Calculated properties

Task: estimate the DFT-r2SCAN result for Ca2MgAu3Al4 (P-4m2).
Answer: permittivity at 633 nm (ε1) -11 and permittivity at 633 nm (ε2) 10

Q: What does MACE-MPA-0 (machine-learned potential) give for K2CoF2Br2 (C2/m)?
A: The lowest optical phonon at the zone centre (negative if imaginary) is -41.08 cm⁻¹.

Task: estimate the DFT-r2SCAN result for MnGdGe (Pnma).
Answer: absorption of a small sphere in water (400 to 700 nm) 14 μm²/μm³ and absorption of a small sphere in water (700 to 1350 nm) 5.0 μm²/μm³

Task: estimate the DFT-PBEsol result for NiCoFe2 (Pmmm).
Answer: energy of formation 0.01 eV/atom

Task: estimate the DFT-PBEsol result for In8Rh4Ni2SrBa (P2/m) (remark: without LO-TO splitting).
Answer: top optical phonon 205 cm-1

Task: estimate the r2SCAN+rVV10 result for W2Se3S (P-6m2) (at a temperature of 300 K).
Answer: lattice thermal conductivity 52 W/(m K), isotopically pure lattice thermal conductivity 61 W/(m K), lattice thermal conductivity in 100 nm grains 18 W/(m K), lattice thermal diffusivity 28 mm²/s, isochoric heat capacity 1.88 MJ/(m³ K) and heat capacity weighted anharmonic linewidth percent of frequency 0.19

Task: estimate the DFT-r2SCAN result for a dilute Ga solute in Ni4Ge3Si (P21/m) (remark: it replaces Si).
Answer: heat of solution at saturation -0.08 eV and change of volume 1.8 Å³ per solute atom

Q: What does DFT-r2SCAN give for Ga4Pd3ScLa2 (P-4m2)?
A: The plasma frequency is 3.80 eV, the rms Fermi velocity is 4.01 ×10⁵ m/s, the resistivity times mean free path is 15.2 ×10⁻¹⁶ Ω m², the lowest plasma frequency is 1.83 eV, the highest plasma frequency is 4.47 eV and the resistivity times mean free path along best axis is 11.1 ×10⁻¹⁶ Ω m².

Task: estimate the r2SCAN with HSE06 band edges result for the O vacancy in Ca2Al2O5 (C2A) (Fmmm) (site (0.25, 0.25, 0.25), multiplicity 8, Wyckoff letter f) (remark: further charges may be stable).
Answer: zero phonon line (hole capture at charge +1) 2.94 eV, relaxation energy (hole capture at charge +1) 1.41 eV, mean phonon energy (hole capture at charge +1) 65 meV, lower bound on the Huang Rhys factor (hole capture at charge +1) 21.6, classical barrier to nonradiative capture (hole capture at charge +1) 0.41 eV and emission peak if radiative (hole capture at charge +1) 1.53 eV

Q: What does DFT-r2SCAN give for Sn2Mn3 (Pnma)?
A: The rms displacement along one axis at 0 K (Mn) is 0.045 Å and the rms displacement along one axis at 0 K (Sn) is 0.039 Å.

Q: What does r2SCAN with the coupling to phonons give for IrDyGe (Pnma)?
A: The Sommerfeld coefficient γ in r2SCAN is 3.00 mJ/(mol K²).

Q: What does DFT-PBEsol give for GaInCuAuTe3Se (P1)?
A: The shear modulus (Hill average) is 20.51 GPa, the Young's modulus (Hill average) is 54.77 GPa, the highest zone-centre vibration of the computed cell is 217.9 cm⁻¹, the energy of mixing from AuCuInGaTe4 and AuCuInGaSe4 in the I-4 structure is 7.686 meV/atom, the Poisson's ratio (Hill average) is 0.335 and the longitudinal speed of sound in a polycrystal is 3.511 km/s.

Q: What does PET-OMat-S (machine-learned potential) give for Ge3As4 (Fd-3m)?
A: The shear modulus (Hill average) is 12.49 GPa, the Young's modulus (Hill average) is 34.87 GPa, the elastic constant C11 is 63.15 GPa, the elastic constant C12 is 52.05 GPa, the elastic constant C44 is 21.31 GPa and the highest zone-centre vibration of the computed cell is 217.9 cm⁻¹.

Task: estimate the DFT-r2SCAN result for the (10-10) facet of hexagonal lanthanum sesquioxide (terminated by a half layer of O, with LaO beneath, from the bulk band edges).
Answer: surface ionization energy 4.93 eV

Task: estimate the r2SCAN+rVV10 result for UNa2Cs2Se4 (C2/m).
Answer: mean electron mass 46.00 m_e

Q: What does DFT-r2SCAN give for Au2Ca5Ge2 (Cmce)?
A: The wavelength (dip in reflectance) is 570 nm and the reflectance (dip in reflectance) is 33 %.

Q: What does HISS give for Mo4Nb3Ta (Pmmm) (+1.6% [010] uniaxial strain, lateral dimensions fixed)?
A: The calculated band gap is 0.00 eV.

Q: What does DFT-r2SCAN give for AlCr4B6 MAB phase?
A: The net moment is 0.25 μB/atom.

Task: estimate the vdW-DF-cx result for tetragonal tungsten silicide (I4/mmm).
Answer: isotropic shear modulus 196 GPa, isotropic Young's modulus 457 GPa, isotropic Poisson's ratio 0.166, elastic constant C11 434 GPa, elastic constant C12 124 GPa and elastic constant C13 97.3 GPa
As measured, it has a shear modulus of 204 GPa, a Young's modulus of 468 GPa, a Poisson's ratio of 0.15 (single crystal, ultrasonic pulse echo at room temperature), a C11 of 442.8 GPa, a C12 of 121.7 GPa and a C13 of 81 GPa.

Task: estimate the DFT-r2SCAN result for VAgF6 (P21/c).
Answer: net moment 0.00 μB/atom

Task: estimate the DFT-r2SCAN result for Cu2Ca3O4F2 (I4/mmm).
Answer: Neel temperature 271 K, mean field temperature 453 K, Curie Weiss temperature -318 K, magnon bandwidth 568 meV and fastest magnon speed 180 km/s

Q: What does DFT-r2SCAN give for MnRh5Zn6 (Immm)?
A: The shear modulus is 75.4 GPa, the Young's modulus is 198 GPa, the Poisson ratio is 0.31, the density is 9.89 g/cm³, the hydrostatic bulk modulus is 175 GPa and the universal anisotropy index is 1.2.

Task: estimate the r2SCAN+rVV10 result for NaGaPo2 (I4/mcm).
Answer: field gradient Vzz (Na) 0.22 ×10²¹ V/m², field gradient's asymmetry (Na) 0.00, quadrupole coupling size (Na) 0.546 MHz, highest NQR line (Na) 0.273 MHz and field gradient's asymmetry (Ga) 0.00

Q: What does r2SCAN+rVV10 give for Au3Rb5O2 (Pbam)?
A: The shear modulus is 13.1 GPa, the Young's modulus is 33.5 GPa, the Poisson ratio is 0.28, the density is 6.03 g/cm³, the hydrostatic bulk modulus is 24.8 GPa and the universal anisotropy index is 0.71.